Computed values

Crystal; Symmetry; measured; Functional; Remark; Result
ScFe4Al; F-43m; -; r2SCAN; metallic, and in good metals electrons carry most of the heat; "bulk modulus divided by modulus of rigidity 1.67; longitudinal speed of sound 5.56 km s⁻¹; transverse speed of sound 3.20 km s⁻¹; average elastic wave velocity vm 3.56 km s⁻¹; characteristic Debye temperature Θ 442 K; minimum lattice thermal conductivity κ_min 1.2 W/mK"
Sr2InGa4Al3; P-4m2; -; r2SCAN; -; formation energy from the elements -0.40 eV atom⁻¹
PdSnTe; Pca21, No. 29; -; r2SCAN; -; "imaginary part of the dielectric constant due to interband transitions at 3 eV 19; imaginary part of the dielectric constant due to interband transitions at 5 eV 6.4"
C2N4O4S3; C2/c, No. 15; volume 15.61 Å³/atom (293 K, diffraction); r²SCAN+D3(BJ); -; V/N 14.9 Å³/atom